Simulation summary

Experimentally, unstrained GeTe (R3m) has a shear modulus of 20 GPa (resonant ultrasound spectroscopy at room temperature). Experimentally, unstrained GeTe (rhombohedral, R3m) has a Young's modulus of 58.5 GPa (ceramic, 300 K, derived from ultrasonic sound velocities). Within GGA-PBEsol, alpha-GeTe in R3m (-2% biaxial strain in the (0001) plane) is found to have a Hill-averaged shear modulus G_H of 36.26 GPa, a Young's modulus (Voigt–Reuss–Hill average) of 86.60 GPa, an elastic stiffness c11 of 114.7 GPa, an elastic stiffness c12 of 23.34 GPa, an elastic stiffness c13 of 28.11 GPa and an elastic stiffness c33 of 56.73 GPa. Within r²SCAN, CdZnTe₂ in I4̄2d is found to have a Hill-averaged shear modulus G_H of 19.36 GPa, a Young's modulus (Voigt–Reuss–Hill average) of 50.82 GPa, an elastic stiffness c11 of 62.10 GPa, an elastic stiffness c12 of 37.24 GPa and an elastic stiffness c13 of 36.93 GPa. ZrSSe in P3m1 was studied in PBE+D3(BJ), where its Hill-averaged shear modulus G_H equals 26.71 GPa, its Young's modulus (Voigt–Reuss–Hill average) equals 64.92 GPa, its elastic stiffness c11 equals 123.3 GPa, its elastic stiffness c12 equals 25.19 GPa and its elastic stiffness c13 equals 9.51 GPa. RbBiS2 in R-3m was studied in GGA-PBEsol, where its Hill-averaged shear modulus G_H equals 23.69 GPa, its Young's modulus (Voigt–Reuss–Hill average) equals 59.75 GPa, its elastic stiffness c11 equals 76.34 GPa, its elastic stiffness c12 equals 21.49 GPa and its elastic stiffness c13 equals 27.66 GPa.